First-principles data

According to PBE, monoclinic Al3InZn2O8 [Cm, #8] (remark: doubtful) has a hole effective mass m_h* harmonically averaged over directions of 2.043 m₀. According to r2SCAN, tetragonal Rh4SrCsAs4 [P4/mmm, #123] has a total magnetic moment per atom of 0.00 μ_B/atom. According to r2SCAN, trigonal OsRuSrO6 [P312, #149] has a total magnetic moment per atom of 0.00 μ_B/atom. According to HSE06 multiphonon and radiative capture coefficients in Shockley-Read-Hall statistics, Sr in a 10 nm thick Ga20In16N36 layer has a log₁₀ of the SRH-limited carrier lifetime of -7.54 s. According to r2SCAN+rVV10, orthorhombic HgTlF3 [Pnma, #62] has a D_calc of 9.26 g/cm³, an energy relative to competing phases of 36 meV/atom and an energy of cohesion of 2.90 eV/atom. At the r2SCAN+rVV10 level, monoclinic Zn5Sb2Br4 [C2, #5] shows a Fröhlich coupling constant for electrons of 0.91, a large electron polaron binding energy of 16.5 meV, a hole Fröhlich coupling constant α of 2.14, a large hole polaron binding energy of 39.6 meV, a static dielectric constant used in the polaron calculation of 10.5 and a mean longitudinal optical phonon energy ħω_LO of 18 meV. At the r2SCAN level, Zr2CN [R-3m] shows a shear elastic modulus of 180 GPa and an elastic modulus (E) of 436 GPa. According to PBEsol, trigonal Mg2BaP2 [P-3m1, #164] (remark: without LO-TO splitting) has an ω_max(Γ) of 302 cm^-1. At the r2SCANh level, tetragonal NbCs2OBr5 [I4mm, #107] shows a theoretical energy gap of 2.36 eV. According to GW (G₀W₀@r2SCAN), delafossite RhAgO2 has a theoretical energy gap of 1.45 eV. Experiment gives it a band gap of 1.7 eV (powder, diffuse reflectance). At the r2SCAN+rVV10 level, Lu2AgCuSe4 [P2/m] shows a D_calc of 7.76 g/cm³, an energy relative to competing phases of 20 meV/atom and an energy of cohesion of 4.75 eV/atom. At the r2SCAN+rVV10 level, rhombohedral AlNa3F6 [R-3, #148] shows a heat of formation of -3.42 eV/atom. When AlNa3F6 (P21/c) is measured, the formation enthalpy is -3301.2 kJ/mol, or -3.4215 eV/atom. According to PBEsol, RuTe2 [Pa-3] has a G_Hill of 84.51 GPa, a Young's modulus E in the Hill approximation of 208.7 GPa, an elastic constant C11 of 275.9 GPa, an elastic constant C12 of 58.54 GPa, an elastic constant C44 of 71.37 GPa and a ν (Hill average) of 0.234. According to HSE06, orthorhombic IrGaS3 [Cmc2_1, #36] has a theoretical minimum direct band gap of 2.41 eV. At the r2SCAN, averaged at 300 K level, tetragonal AuAgCl4 [I-4, #82] shows a mean hole effective mass m_h* of 1.87 m₀. At the r2SCAN level, cubic MoSrO4 [F-43m, #216] shows a D_calc of 1.88 g/cm³, an energy relative to competing phases of 212 meV/atom and an energy of cohesion of 5.69 eV/atom. In the lab, MoSrO4 (scheelite, I41/a) shows a density of 4.662 g/cm³.